Simulation summary

| compound | space group | measured | theory | remark | result |
|---|---|---|---|---|---|
| Lu2C3N6 | R32 | volume = 15.16 Å³/atom (293 K, diffraction) | r2SCAN+SOC | - | cell volume per atom 15.1 Å3/atom |
| orthorhombic lanthanum monoxide | Cmcm | - | r2SCAN+rVV10 | - | magnetic moment per atom 0.00 μ_B/atom |
| cubic KPu4Cl12 | Im-3 | - | r2SCAN+rVV10 | - | Pu–Cl nearest-neighbor distance 2.75 angstrom; K–Cl nearest-neighbor distance 3.53 angstrom |
| FeTi5N6 | C2/m | - | r2SCAN | metallic, and in good metals electrons carry most of the heat | B/G 1.56; longitudinal acoustic velocity 9.76 km s⁻¹; transverse speed of sound 5.74 km s⁻¹; mean sound velocity vm 6.36 km s⁻¹; Debye temperature (ΘD) 895 K; lower limit of lattice thermal conductivity 2.6 W m-1 K-1 |